Task: estimate the r2SCAN with HSE06 band edges result for v_Na in NaPr(SeO4)2 [P-1] (chemical potential limit: equilibrium with host decomposition phases) (remark: further charges may be stable).
Answer: energy of defect formation with the Fermi level at the gap centre 0.65 eV

Task: estimate the r2SCAN result for the platinum aluminum silicide PtAlSi [F-43m].
Answer: shear modulus of elasticity 43.6 GPa, tensile modulus 120 GPa, ν 0.38, volumetric mass density 8.52 g cm⁻³, incompressibility K 166 GPa and universal anisotropy index A^U 0.64

Task: estimate the HSE06 result for ordered Cd0.75Zn0.25S [P-43m].
Answer: calculated smallest direct band-gap energy Eg,dir 2.33 eV and calculated energy gap including spin-orbit interaction 2.31 eV

Task: estimate the r2SCAN+SOC result for the rhodium platinum boride RhPt3B4 [C222].
Answer: calculated band-gap energy 0.00 eV

Task: estimate the r2SCAN+rVV10 result for cubic Nb(111) grown on trigonal La2O2S(0001).
Answer: minimum interfacial distance 2.06 Å and interfacial dipole energy 1.55 eV

Q: What does r2SCAN+rVV10 give for tetragonal FePd(100) grown on orthorhombic SrTa2O6(100)?
A: The minimum interfacial distance is 2.05 Å and the interfacial dipole energy is 0.75 eV.

Q: What does PBEsol give for AlB2PAs2 [Imm2]?
A: The vL (polycrystal) is 7.467 km s⁻¹, the S-wave velocity of the polycrystalline material is 4.505 km s⁻¹ and the θD from elastic constants is 592.5 K.

Q: What does r2SCAN with HSE06 band edges give for v_Be in zinc beryllium selenide Zn3BeSe4 [I-42m]?
A: The emission bandwidth at 300 K for electron capture by a center of charge -1 is 0.32 eV.

Q: What does r2SCAN+rVV10 give for the rubidium lanthanum actinium selenide Rb3LaAc2Se6 [C2/m]?
A: The mean atoms-in-molecules (AIM) basin volume for Rb is 29.5 Å³, the mean atoms-in-molecules (AIM) basin volume for La is 22.8 Å³, the mean atoms-in-molecules (AIM) basin volume for Ac is 26.2 Å³ and the mean atoms-in-molecules (AIM) basin volume for Se is 43.0 Å³.

Q: What does HSE06 give for Sn2GeOsS4 [P1]?
A: The calculated smallest direct band-gap energy Eg,dir is 2.06 eV.

Task: estimate the r2SCAN result for the copper manganese oxide CuMnO2 [P-1] (-2% (001) biaxial strain).
Answer: directional harmonic mean hole mass ⟨1/mh*⟩⁻¹ 2.051 m₀, maximum atom-resolved spin moment 3.671 μ_B, E(ε) − E(0) 6.635 meV atom⁻¹ and mean in-plane normal stress in the tension-positive convention -4.370 GPa
In experiments on unstrained CuMnO2 (triclinic, magnetically ordered, P-1), the ordered moment is 3.05 μB (powder, for Mn, earlier neutron diffraction).

Task: estimate the HSE06 result for the manganese palladium sulfide Mn5PdS8 [F-43m].
Answer: calculated band gap in one spin channel 1.77 eV

Task: estimate the r2SCAN result for Mg2MoGa3 [Cmcm].
Answer: Mg-site Vzz 1.66 ×10²¹ V/m², η of the EFG at Mg 0.04, Mg quadrupolar coupling constant CQ (absolute value) 7.97 MHz, highest nuclear quadrupole resonance frequency of magnesium 2.39 MHz, Mo-site Vzz -1.39 ×10²¹ V/m² and η of the EFG at Mo 1

Q: What does r2SCAN+rVV10 give for C7H8O [P21]?
A: The incompressibility is 11 GPa.

Q: What does r2SCAN give for SrAlGeH [P3m1]?
A: The mean atoms-in-molecules (AIM) basin volume for Sr is 19.3 Å³, the mean atoms-in-molecules (AIM) basin volume for Al is 8.7 Å³, the mean atoms-in-molecules (AIM) basin volume for Ge is 39.2 Å³ and the mean atoms-in-molecules (AIM) basin volume for H is 10.5 Å³.

Q: What does r2SCAN+rVV10 with HSE06 band edges give for tetragonal ScVO4(100) with a tetragonal CdZnTe2(100) [zincblende (110)] overlayer?
A: The valence-band offset (CdZnTe2 minus ScVO4) is 3.59 eV and the conduction-band offset (CdZnTe2 minus ScVO4) is 0.98 eV.